When In3AlO6 (P-6m2, no. 187) (under uniaxial strain of +1.6% in the [11-20] direction) is calculated with MACE-MPA-0 (machine-learned potential), the volume is 13 Å³ per atom. We ran r2SCAN on HfCoIn5 (P4/mmm, no. 123) and found that its volume is 21 Å³ per atom. We ran PBEsol0 on AuBiTe (C2/c, no. 15) and found that its volume is 28 Å³ per atom. When LaGa2Br5 (C2/c, no. 15) is calculated with r2SCAN+rVV10, the volume is 34 Å³ per atom. When Ni7Cd (Fm-3m) is calculated with MACE-MPA-0 (machine-learned potential), the volume is 12 Å³ per atom. When CdNpCl6 (C2/m) is calculated with r2SCAN+rVV10, the volume is 27 Å³ per atom. We ran r2SCAN on BaIrF6 (R-3, no. 148) and found that its volume is 16 Å³ per atom. Experiment gives it a volume of 14.38 Å³/atom (293 K, diffraction). We ran PBEsol on La3RhS2 (I4/mmm, no. 139) and found that its volume is 25 Å³ per atom. When NbV5Sn2 (P-4m2, no. 115) is calculated with r2SCAN, the volume is 16 Å³ per atom. We ran r2SCAN+rVV10 on Ca6AsP2Br3 (C2/m, no. 12) and found that its volume is 27 Å³ per atom. We ran r2SCAN+U on BiFeO3 (Pc, no. 7) and found that its volume is 14 Å³ per atom. Measurements on BiFeO3 (R3c) find a volume of 12.46 Å³/atom (298 K, diffraction). When Sr2SiF8 (C2/m) is calculated with r2SCAN, the volume is 14 Å³ per atom. When Nb5Rh6Cu (Immm, no. 71) is calculated with r2SCAN, the volume is 15 Å³ per atom. When C6H8B2O4 (P-1) (-1.2% biaxial strain in the (010) plane) is calculated with PET-MAD-S 1.6+D3(BJ) (machine-learned potential), the volume is 9 Å³ per atom. Experiment gives unstrained C6H8B2O4 (P-1) a volume of 9.30 Å³/atom (293 K, diffraction). When ThMn2 (P6/mmm, no. 191) is calculated with r2SCAN+rVV10, the volume is 22 Å³ per atom. When Tb3Si2S8I (C2/c, no. 15) is calculated with r2SCAN, the volume is 23 Å³ per atom. Experimentally, it has a volume of 22.37 Å³/atom (diffraction).